First-principles data

PBEsol predicts that AlPd<sub>2</sub>Fe<sub>2</sub> [R-3m, rhombohedral] (in the Fe<sub>2</sub>Co<sub>2</sub>Al lattice) has a lowest Γ-point phonon frequency excluding acoustic modes (imaginary reported as negative) of 199.7 cm^-1. r²SCAN+U shifted to the HSE06 gap gives VSc<sub>2</sub>O<sub>5</sub> [C2, monoclinic] a calculated absorption onset energy minus bandgap of 0.24 eV, a direct absorption onset at α = 10 μm⁻¹ of 4.49 eV, an α<sub>dir</sub>(589 nm) of 0.00 per μm and a η<sub>max</sub> of an ideal 0.5 μm thick solar cell (direct transitions only) of 10.9 %. BEEF-vdW gives Fe6AlGe [P4/mmm] a net magnetization of 1.69 μB per atom. PET-OMAD-S+D3(BJ) (machine-learned potential) gives Al<sub>2</sub>GaP<sub>3</sub> [P3m1, trigonal] (+2% [0001] uniaxial strain) a lattice thermal conductivity (κ<sub>xx</sub> + κ<sub>yy</sub> + κ<sub>zz</sub>)/3 at 300 K of 41.88 W/m-K, a κ<sub>ph</sub>(300 K) perpendicular to the c axis of 47.10 W/m-K, a κ<sub>L</sub> along the c axis at 300 K of 31.43 W/m-K and an average κ<sub>L</sub> at 300 K (isotopically pure) of 42.89 W/m-K. HSE06 predicts that h-boron nitride (+4.5% [0001]/[1-100] shear strain) has a calculated lowest direct band-gap energy E<sub>dir</sub> of 5.833 eV. When BN (hexagonal (h-BN), P63/mmc) is measured, the smallest direct gap is 6.4 eV (film, 300 K, photocurrent spectroscopy). HSE06 predicts that CuAlS<sub>2</sub> [R-3m, rhombohedral] has an electron effective mass m* of 0.39 m_0. In the lab, CuAlS2 (I-42d) shows an electron mass of 0.12 m_e (single crystal, exciton reflectivity analysis). HSE06 gives Rb3PtH5 [P4/mbm] a calculated E<sub>g</sub> of 3.68 eV. RPBE predicts that a (11-2) slab of Pd<sub>5</sub>Ge<sub>2</sub> [C2/c, monoclinic] has a work function of 4.61 eV. r²SCAN with spin–orbit coupling gives electrons as charge carriers in NiAs-type magnesium selenide a peak relaxation-time-normalized power factor at 300 K of 16 ×10¹⁰ W/(m K² s), a peak relaxation-time-normalized power factor at 600 K of 53 ×10¹⁰ W/(m K² s) and a peak relaxation-time-normalized power factor at 900 K of 97 ×10¹⁰ W/(m K² s). r2SCAN gives ZrTi2Pd4P4 [Pm] an average Zr Bader charge of 1.77 e, an average Ti Bader charge of 1.52 e, an average Pd Bader charge of -0.36 e and an average P Bader charge of -0.84 e. r2SCAN predicts that V<sub>2</sub>YLaO<sub>8</sub> [I-4m2, tetragonal] (remark: signs depend on the cell's orientation) has an ionic part of the EO coefficient r<sub>13</sub> of 0.57 pm/V and an ionic part of the EO coefficient r<sub>51</sub> of 0.25 pm/V. HISS gives AlMoV<sub>4</sub> [P4/mmm, tetragonal] (under 4 GPa pressure) a lowest Γ-point phonon frequency excluding acoustic modes (imaginary reported as negative) of 63.10 cm^-1. r²SCAN+rVV10 gives Ba<sub>2</sub>GeS<sub>4</sub> [Ama2, orthorhombic] a volume per atom of 28.6 A^3/atom. Experimentally, Ba2GeS4 (Pnma) has a volume of 26.92 Å³/atom (diffraction). r2SCAN gives gamma-MgH2 [Pbcn] (-0.8% uniaxial strain along [010]) a volume per atom of 9.8 A^3/atom. In experiments on unstrained MgH2 (P42/mnm), the volume is 10.27 Å³/atom (diffraction). r2SCAN predicts that BaPd2Zn5 [Immm] has a principal component of the electric field gradient at the barium site of 4.77 ×10²¹ V/m², an asymmetry parameter η of the Ba EFG tensor of 0.72, an abs(C<sub>Q</sub>) for Ba of 27.2 MHz, a highest-frequency Ba NQR line of 14.7 MHz, a principal component of the electric field gradient at the palladium site of 2.03 ×10²¹ V/m² and an asymmetry parameter η of the Pd EFG tensor of 0.60. vdW-DF gives Pb<sub>2</sub>CdSn<sub>2</sub>SeTe<sub>4</sub> [Amm2, orthorhombic] (remark: doubtful: it includes the strain energy of another functional's geometry) a heat of formation of -0.37 eV atom⁻¹. PBEsol gives NpB12 [Fm-3m] an electron-phonon mass enhancement parameter λ of minority-spin carriers of 0.24 and a transport EPC parameter in the minority spin channel of 0.25. r2SCAN gives SnZnMgF<sub>6</sub> [P312, trigonal] a hole effective mass in the ab plane of 1.4 m_0 and a c-axis hole effective mass of 1.1 m_0. r2SCAN gives Cu<sub>5</sub>SrP<sub>3</sub> [Cmcm, orthorhombic] a wavelength of the dip in reflectivity of 670 nm and a reflectance at the dip of 33 %. r2SCAN gives Ga<sub>8</sub>MnZr<sub>2</sub> [P4/mmm, tetragonal] a heat of formation of -0.39 eV atom⁻¹. r2SCAN predicts that a (211) slab of InS (indium(II) sulfide) [I4/mmm, tetragonal] (S-terminated, with In beneath, from the bulk band edges) has a valence band maximum below the vacuum level of 4.74 eV. r²SCAN with HSE06 band edges predicts that V<sub>Br</sub> in Pb<sub>2</sub>BO<sub>3</sub>Br [P321, trigonal] has an unpaired-electron count n<sub>unp</sub> at a net charge of +1 of 0.00, an unpaired-electron count n<sub>unp</sub> at a net charge of 0 of 1 and an unpaired-electron count n<sub>unp</sub> at a net charge of -1 of 0.00. r²SCAN shifted to the HSE06 gap gives YBa<sub>4</sub>SbO<sub>8</sub> [Cmmm, orthorhombic] a zero-frequency electronic refractive index of 1.91, an electronic part of the relative permittivity (ε<sub>el</sub>) of 3.65, a refractive index at 589 nm of 1.94, a zero-frequency electronic birefringence Δn(0) of 0.036, a refractive-index anisotropy at 589 nm of 0.038 and an Abbe number (ν<sub>d</sub>) of 41. HSE06 predicts that a random alloy of SrGa1.5Al2.5O7 [C2/c] has a calculated E<sub>g</sub> of 5.02 eV. r2SCAN predicts that a (111) slab of half-Heusler NiScSb [F-43m, cubic] (Sc-terminated, with Ni beneath) has a work function of 3.35 eV. r²SCAN with HSE06 band edges gives AgBa<sub>2</sub>Si<sub>3</sub> [Fddd, orthorhombic] a p-type pinning energy E<sub>pin</sub>(p) − E<sub>VBM</sub> of -0.60 eV and an n-type doping limit below the CBM of -0.99 eV. LAK predicts that Rh<sub>5</sub>Zr [P2/m, monoclinic] has an electronic DOS in a window of about ±0.4 eV centered on the Fermi energy of 0.995 states/eV per atom. HSE06 predicts that Mg2PN3 [Cmce] has a calculated lowest direct band-gap energy E<sub>dir</sub> of 4.600 eV. DSH predicts that GaInCdSe<sub>2</sub>Te<sub>2</sub> [C2, monoclinic] has a calculated lowest direct band-gap energy E<sub>dir</sub> of 2.057 eV. SevenNet-0 (machine-learned potential) gives Zr2CrMn2Fe [C2/m] an isotropic shear modulus μ (Hill approximation) of 24.17 GPa, an E<sub>Hill</sub> of 68.80 GPa, a maximum phonon frequency at Γ (simulation cell) of 277.6 cm^-1, an enthalpy of mixing ΔH<sub>mix</sub> from the R-3m end members Zr<sub>2</sub>CrMn<sub>3</sub> and Zr<sub>2</sub>CrFe<sub>3</sub> of 3.924 meV per atom, a ν (Hill average) of 0.423 and a longitudinal wave velocity of the polycrystalline aggregate of 4.895 km s⁻¹. r2SCAN predicts that PtPS [P213] has a principal component of the electric field gradient at the phosphorus site of 5.70 ×10²¹ V/m², an asymmetry parameter η of the P EFG tensor of 0.00, a principal component of the electric field gradient at the sulfur site of 6.78 ×10²¹ V/m², an asymmetry parameter η of the S EFG tensor of 0.00, an abs(C<sub>Q</sub>) for S of 11.4 MHz and a highest-frequency S NQR line of 5.69 MHz. r²SCAN+rVV10 gives melt-quenched amorphous Sb<sub>26</sub>Se<sub>14</sub>Si<sub>18</sub>Te<sub>42</sub> (remark: a learned potential made the glass) a ρ of 4.947 g/cm3, a Young's modulus of 19.7 GPa, an average coordination number Z of 2.69, an average bond length d<sub>avg</sub> of 2.654 Å and a formation energy of -0.0528 eV atom⁻¹.